Calculated properties

formula	symmetry	case	method	remark	calculated band gap [eV]	experiment
cubic BaZrO3	Pm-3m	-	an optimally tuned hybrid with spin-orbit coupling	-	5.26	band gap 4.74 eV (cubic perovskite, UV-visible transmittance)
lithium carbodiimide	#139	under uniaxial strain of +2% in the [001] direction	GW (G₀W₀@PBEsol)	-	5.97	-
delta-AuSn	-	-	PBEsol+D3(BJ)	-	0.00	band gap 0 eV (B8_1, a metal, no gap)
AsMo$_{2}$Sb	#187	-	PBEsol+SOC	-	0.00	-
copper scandium oxide	#166	-	LDA	-	1.34	CuScO2 (phase not stated): optical gap 3.3 eV
zincblende boron phosphide	-	[110]–[001] shear strain: +3.38%	HSEsol	-	1.67	unstrained BP (F-43m): band gap 2.0 eV (298 K)
wurtzite ZnO	P63mc	-1.5% biaxial strain in the (0001) plane	PW91	-	0.73	unstrained ZnO (P63mc): band gap 3.4 eV (298 K)
Bi$_{2}$S$_{2}$Te	#160	-	HSE06	-	1.21	-
Mg$_{3}$O$_{4}$Zn	#12	C2/m-ordered, unlike-pair fraction 46%	PBE	-	2.73	-
Co3Cr2F15	C2/c	-	r²SCAN+U	-	1.12	-
Ba$_{2}$Cl$_{2}$Pt	#164	-	HSE06	-	3.11	-
Sr2RhIr4B4	Fmmm	-	r2SCAN	-	0.00	-
lutetium niobate	#115	at p = 10 GPa	GW (G₀W₀@PBE)	doubtful: the step to a band edge, which was taken from another method's bands, may not hold here	0.88	-
AgAl$_{3}$	#139	-	WC	-	0.00	-
CsO$_{12}$SeTeV$_{3}$	#173	start: r²SCAN	GW (G₀W₀@r²SCAN)	-	4.37	-
indium(III) antimonide-I	-	-	revTPSS	-	0.00	band gap 0.18 eV (sphalerite, at Γ)
AuBr$_{2}$Ca$_{6}$N$_{3}$	#164	-	HSE06	-	1.60	-
CdCu$_{3}$I$_{3}$Se	#164	-	r²SCAN+D4	-	1.25	-
BiO$_{5}$PbV	#12	-	r2SCAN	-	2.82	-
zincblende silicon carbide	-	under uniaxial strain of -0.8% in the [110] direction	optB88-vdW	-	1.67	unstrained SiC (3C, F-43m): band gap 2.39 eV
rhombohedral aluminium carbide	-	at p = 12 GPa	HSE06	-	2.18	Al4C3 (R-3m) at ambient pressure: band gap 2.3 eV (single crystal, optical absorption)
Li3HS	Pm-3m	-	HSE06	-	5.27	-
BrI$_{4}$La$_{2}$Rb	#140	-	HSE06+D3	-	0.72	-
orthorhombic tridymite (SiO2)	C2221	(110) surface, 13.2 Å film	LDA	-	1.46	bulk SiO2 (amorphous, fused silica): band gap 9.0 eV (298 K)
Ca$_{2}$FeMnSn$_{2}$	#115	-	r2SCAN	-	0.00	-
Al$_{2}$GaPSb$_{2}$	#8	constrained to the GaAl$_{2}$PAs$_{2}$ lattice	PBEsol	-	0.37	-
AlB$_{2}$Fe$_{2}$	#65	(100) slab, 5.8 Å slab	LDA	-	0.00	bulk AlB2Fe2 (Cmmm): band gap 0 eV (metallic, no gap)
perovskite KMgF3	Pm-3m	-	HSE06@PBE	-	9.53	-
Ac2Cu2Se	R-3m	-	r2SCAN	-	0.00	-
CuGeMn$_{2}$	#123	-	r2SCAN	-	0.00	-
Cs$_{3}$O$_{2}$Rb	#166	-	r2SCAN	-	1.08	-
zinc-blende GaAs	F-43m	-1.2% biaxial strain in the (001) plane	PBEsol	-	0.47	unstrained GaAs (sphalerite, F-43m): band gap 1.42 eV (298 K)